When Au₄La₃Sr (#123) is calculated with r²SCAN, the reflectance (450 nm) is 39 %, the reflectance (550 nm) is 65 %, the reflectance (633 nm) is 63 % and the reflectance (650 nm) is 61 %.

When Sn₂AuCu₂Ag (#107) (under +5.4% shear between [110] and [001]) is calculated with PET-OMat-S (machine-learned potential) (remark: doubtful: the result may have an error that comes from the set-up or the analysis; without LO-TO splitting), the highest zone-center phonon is 168 cm⁻¹.

We ran r²SCAN on Co₂Ti₃ZrGe₂ (#6) and found that its reflectance at 589 nm is 55.55 %, its refractive index at 589 nm is 3.462, its refractive index at 193 nm is 1.664 and its extinction coefficient at 193 nm is 2.115.

When Sc₃YC₂S₂ (#156) is calculated with r²SCAN, the mean Bader basin volume (Y) is 13.7 Å³, the mean Bader basin volume (Sc) is 10.0 Å³, the mean Bader basin volume (C) is 18.9 Å³ and the mean Bader basin volume (S) is 24.5 Å³.

When LuLaS₂ (#166) is calculated with r²SCAN, the density of states within about 0.2 eV of the Fermi level is 0.427 states/eV per atom, the mean Fermi velocity is 6.262 10⁵ m/s, the Drude plasma energy (mean over directions) is 5.055 eV, the Drude plasma energy (in the basal plane) is 5.177 eV, the Drude plasma energy (along c) is 4.802 eV and the resistivity times mean free path, ρλ (mean over directions) is 15.09 10⁻¹⁶ Ω m².

We ran r2SCAN and HSE06 on VCsP₂S₇ (#5) and found that its largest longitudinal e is 0.34 C/m², its largest longitudinal d is 10.3 pC/N, its largest shear d is 22.1 pC/N, its size of hydrostatic d is 2.7 pC/N, its largest longitudinal g is 102 mV m/N and its largest thickness coupling k2 is 1.9 %.

We ran r2SCAN, of the electrons alone, at long wavelengths on YInTe3 (R3m) and found that its birefringence is 0.132 and its refractive index is 3.335.

When ZnAu₃Ca₂Si₄ (#115) is calculated with r²SCAN, the interband ε2 (3 eV) is 15 and the interband ε2 (5 eV) is 7.5.

When a W interstitial (Wᵢ) in GaN is calculated with DD-RSH-CAM (remark: further charges may be stable), the transition level above valence band (+2/+1) is 3.45 eV and the transition level below conduction band (+2/+1) is 0.19 eV.

When Ni4Rh4Zn (I4/mmm) is calculated with r²SCAN, the plasma frequency is 4.74 eV, the rms Fermi velocity is 3.87 ×10⁵ m/s, the resistivity times mean free path is 11.1 ×10⁻¹⁶ Ω m², the lowest plasma frequency is 4.71 eV, the highest plasma frequency is 4.75 eV and the resistivity times mean free path along best axis is 10.8 ×10⁻¹⁶ Ω m².

When Ga₂Au₄CuCa (#166) is calculated with r²SCAN, the interband ε2 (3 eV) is 7.6 and the interband ε2 (5 eV) is 5.3.

We ran r2SCAN+rVV10 on CsAgScCl6 (C2) and found that its magnetic moment is 0.11 μB per atom.

We ran r²SCAN on IrRhScY (#216) and found that its elastic constant (C11) is 194 GPa, its elastic constant (C12) is 119 GPa and its elastic constant (C44) is 52.3 GPa.

When C5H5O3N (P-1) is calculated with r2SCAN+rVV10, the volume is 9.0 Å³ per atom. In experiments on it, the volume is 10.03 Å³/atom (293 K, diffraction).

When Sn₃Cd₃La₂ (#47) is calculated with r²SCAN, the field gradient Vzz (La) is 2.50 ×10²¹ V/m², the field gradient's asymmetry (La) is 0.34, the quadrupole coupling size (La) is 12.5 MHz and the highest NQR line (La) is 2.64 MHz.

We ran r2SCAN0 on Cd2Al2Se3Te2 (P-3m1) and found that its calculated smallest direct gap is 2.836 eV.